rhombohedral CGe₉ (R3m), -0.8% uniaxial strain along [0001] / r²SCAN / frequency of the lowest Γ-point optical mode (negative values denote imaginary frequencies) 50.97 1/cm
Si₂₂.₁Al₈.₈Zn₅.₉O₆₃.₂ glass / r²SCAN (remark: a learned potential made the glass) / dielectric constant κ (static) 5.863
AgSnSb (F-43m), +2.25% uniaxial strain along [001] / LDA (remark: doubtful) / frequency of the lowest Γ-point optical mode (negative values denote imaginary frequencies) 64.03 1/cm
Co2NiCu3Zn3Al3 (Cmm2) / r²SCAN / cell volume per atom 12.2 Å³/atom
Zr3Zn (P4/mmm) / r²SCAN / cell volume per atom 21.1 Å³/atom
FeN (P42/mnm) / r²SCAN / cell volume per atom 11.6 Å³/atom; vs measured: FeN (F-43m): volume 9.99 Å³/atom (diffraction)
NiS (P42/mnm) / r²SCAN / luminous transmittance of a 10 nm thick film 37 % / hyperbolic bandwidth 0.00 eV / mean imaginary dielectric constant ε₂ due to interband transitions at wavelengths of 800 to 2500 nm 32
cubic Pb₃Th (Pm3̄m) / r²SCAN / phonon free energy F_ph(50 K) 9 meV atom⁻¹ / phonon free energy F_ph(100 K) -3 meV atom⁻¹ / phonon free energy F_ph(200 K) -43 meV atom⁻¹ / phonon free energy F_ph(298 K) -95 meV atom⁻¹ / phonon free energy F_ph(600 K) -301 meV atom⁻¹ / phonon free energy F_ph(1000 K) -634 meV atom⁻¹
FeNi (P63/mmc) / r²SCAN / plasma energy ħω_p 6.80 eV / root-mean-square Fermi velocity 4.62 ×10⁵ m/s / λ × ρ_0 6.41 ×10⁻¹⁶ Ω m² / ħω_p,min 6.49 eV / highest plasma frequency ω_p in any direction 6.94 eV / electrical resistivity times electron mean free path (ρ·λ) for transport along the best axis 5.96 ×10⁻¹⁶ Ω m²
orthorhombic AlDyO₃ / r²SCAN / Fröhlich polaron binding energy E_p (hole) 305 meV / Fröhlich binding energy for electrons 277 meV
CaTi2O5 (Pbam), (010) surface, ending in half a plane of Ti2O2 over O, from the bulk band edges / r²SCAN / E_vac − E_VBM 7.92 eV
Ba3Al5 (P63/mmc) / r²SCAN / electron–phonon coupling constant λ 0.96 / relative contribution of the three lowest phonon branches to λ 13 % / T_c 5.9 K / anisotropic T_c 7.0 K / superconducting transition temperature from the McMillan formula 6.3 K / superconducting transition temperature from the Allen–Dynes formula 6.7 K